Computed values

## ZnAuNiSc (F4̄3m)
r2SCAN results
density of states at the Fermi energy including spin-orbit interaction: 0.50 per eV per atom

## Cr₂Tl₃Cl₇ (I4/mmm)
r2SCAN+U+rVV10 results
minimum Cr–Cl interatomic distance: 2.46 Å
minimum Tl–Cl interatomic distance: 3.14 Å

## Zn₂PdCo₂ (P4/mmm)
r2SCAN+DMFT at 600 K with a fixed double counting results
magnetic-ion character at the poorer band edge in DMFT, set to 0 if gapless or if a wide band determines the gap: 0.00 %

## Ag₆LaSr₂ (101̄0) surface (P6/mmm), slab thickness = 14.2 Å
HISS results
WF: 3.14 eV

## RhSbO4 (I41md)
r2SCAN results
remark: signs depend on the cell's orientation
second-harmonic generation coefficient d33: -62.4 pm/V
second-harmonic generation coefficient d31: -32.9 pm/V

## WTeS/MgPSe₃ bilayer
r2SCAN+rVV10 with HSE06 band edges results
remark: this method failed a lab check: barrier for holes
valence-band edge of MgPSe₃ above that of WTeS: -0.576 eV

## SrRu2Ga2B (P4/mmm)
r2SCAN results
absorption cross section per particle volume (C_abs/V) for a small sphere immersed in water, 400 to 700 nm: 15 μm²/μm³
absorption cross section per particle volume (C_abs/V) for a small sphere immersed in water, 700 to 1350 nm: 9.1 μm²/μm³

## AlPdNiF₆ (C2/c)
r2SCAN+U results
average Bader volume per Ni atom: 9.1 Å3
average Bader volume per Pd atom: 21.1 Å3
average Bader volume per Al atom: 3.0 Å3
average Bader volume per F atom: 13.7 Å3

## NbPaSrO₆ (P3̄1c)
r2SCAN results
EFG tensor eigenvalue Vzz for Nb: 3.57 ×10²¹ V/m²
EFG asymmetry parameter η at the Nb site: 0.00
unsigned quadrupole coupling constant (QCC) of Nb: 27.6 MHz
highest nuclear quadrupole resonance frequency of niobium: 4.60 MHz
EFG tensor eigenvalue Vzz for O: 0.88 ×10²¹ V/m²
EFG asymmetry parameter η at the O site: 0.81

## Pd₃Zr on a-ZrO₂
r2SCAN with HSE06 band edges results
remark: a learned potential made the glass; doubtful
Schottky barrier height for holes: 3.715 eV

## monolayer h-BN on MoSi2(110)
r2SCAN+rVV10 results
unrelaxed work of adhesion: 0.370 J/m²
interlayer distance: 3.538 Å
contact work function: 4.190 eV
vacuum-level shift ΔE_vac upon sheet adsorption: -0.552 eV

## orthorhombic perovskite ScLaO₃, native Sc interstitial
r2SCAN with HSE06 band edges results
no. of unpaired e⁻ (charge +3): 0.00
no. of unpaired e⁻ (charge +2): 1
no. of unpaired e⁻ (charge +1): 0.00
no. of unpaired e⁻ (charge 0): 1
no. of unpaired e⁻ (charge -1): 0.00

## Ga₄As₃N (P4̄3m), electrons
r2SCAN with spin–orbit coupling results
remark: The undoped crystal's own electrons and holes change the coefficient by 10 μV/K or more up to 10²⁰ per cm³ at 300 K, up to 10²⁰ at 600 K and up to 10²⁰ at 900 K, and the second set's often at heavier doping and lower temperature too. Those values, of which some even have their sign reversed, hang on the overlap, and on giving electrons and holes the same relaxation time. r2SCAN can close a real gap. HSE06 gives these bands no gap
Seebeck coefficient S at T = 600 K and doping concentration 1e+18 cm⁻³: 23 uV/K
Seebeck coefficient S at T = 600 K and doping concentration 1e+19 cm⁻³: 21 uV/K
Seebeck coefficient S at T = 600 K and doping concentration 1e+20 cm⁻³: -6 uV/K

## AlIrLa (Pbcm)
r2SCAN results
N(EF): 0.45 per eV per atom

## Sc₂ZnO₄ spinel
r2SCAN+rVV10 results
crystal density: 4.42 g cm⁻³
cohesive energy: 6.30 eV atom⁻¹

## Ni₂Co₃Fe₂ (C2/m)
r2SCAN results
N_3d(EF) of Fe in states/(eV·Fe atom): 0.56
N_3d(EF) of Co in states/(eV·Co atom): 0.60
N_3d(EF) of Ni in states/(eV·Ni atom): 0.67

## Ir₂PdF₉ (P321)
r2SCAN results
mean Bader effective charge QB of Pd: 1.33 e
mean Bader effective charge QB of Ir: 2.02 e
mean Bader effective charge QB of F: -0.60 e

## Ga₂CoSe₄ (I4̄2m)
HSE06 results
total magnetic moment per atom: 0.00 μB/atom

## HoSeF (Pnma)
r2SCAN results
one-dimensional rms displacement of Ho atoms at 0 K: 0.034 Å
one-dimensional rms displacement of Se atoms at 0 K: 0.042 Å
one-dimensional rms displacement of F atoms at 0 K: 0.065 Å

## Cs2SnCl2I2 (I4/mmm), neutral Cl vacancy, 35-atom cell, from the pure elements
WC results
remark: doubtful: it includes the strain energy of another functional's geometry
energy of formation: 3.43 eV

## NdAlO3 (I4/mcm), (112) surface
r2SCAN results
surface energy: 1.76 J/m²

## UAu2Al (Pnma), (001) surface, ending in 2 Au over UAl
r2SCAN results
mean tensile surface stress (τ11 + τ22)/2: 0.5 N/m

## TaSc₂C₂ (C2/c), biaxially strained by -1% in the (001) plane
r2SCAN-L results
D(E) averaged from about 0.2 eV below to about 0.2 eV above EF: 0.368 states/eV per atom

## Al₂CaSiO₆ (Cc), Mg on the Al site, 4a site, fractional coordinates 0.01, 0.41, 0.52, growth limit where the defect forms most readily
r2SCAN with HSE06 band edges results
charge-state +1 formation energy (EF at the VB maximum): 2.51 eV
charge-state 0 formation energy (EF at the VB maximum): 1.84 eV
charge-state -1 formation energy (EF at the VB maximum): 3.10 eV

## YCl₂F (Immm)
r2SCAN+rVV10 results
CBM effective mass: 0.84 m_0

## pyrite-type PtSb₂ (Pa3̄), biaxially strained by -0.75% in the (001) plane
rev-vdW-DF2 results
mean atomic volume: 22.9 Å3/atom
observed: unstrained PtSb2 (Pa-3): volume 22.28 Å³/atom (diffraction)

## Zr₃HfC₂ (P3̄m1)
r2SCAN, harmonic results
highest frequency in the r²SCAN phonon dispersion: 586 cm-1
ω_min at cell-doubling q-points (r2SCAN, negative if imaginary): 32 cm-1
edge wavenumber ratio ν_high/ν_low for the first gap in the r2SCAN lattice vibration spectrum (1 in the absence of a gap): 1.89
CV per unit volume at 298 K (r²SCAN, harmonic): 1.995 MJ/(m³·K)

## ZnCd₂Se₃ (Imm2)
derived from AMSET without the carriers' screening of phonons (r2SCAN's bands fitted to HSE06's, with spin-orbit coupling), and from the phonons' Boltzmann equation (r2SCAN+rVV10) results
maximum n-type thermoelectric figure of merit at 900 K (κL scaled from 300 K): 0.286

## AgPd₄La₂Si₃ (P4̄m2)
r2SCAN results
ε′(633 nm): -1.4
Im(ε) at 633 nm: 11

## Mo₂VS₄ (C2/m)
r2SCAN results
average Bader volume per V atom: 10.4 Å3
average Bader volume per Mo atom: 12.8 Å3
average Bader volume per S atom: 19.9 Å3

## TiLi₄Te₃O₁₂ (P2)
r2SCAN results
formation energy relative to the convex hull: 44 meV atom⁻¹
cohesive energy: 4.39 eV atom⁻¹
crystal density: 4.81 g cm⁻³
formation energy with SOC: -1.788 eV atom⁻¹

## P-3m1 La2O3(0001) on C2/m MgV2O6(001)
r2SCAN+rVV10 results
ideal work of separation: 1.41 J/m²
shortest interfacial contact distance: 1.78 Å
interface dipole potential step ΔV: -1.26 eV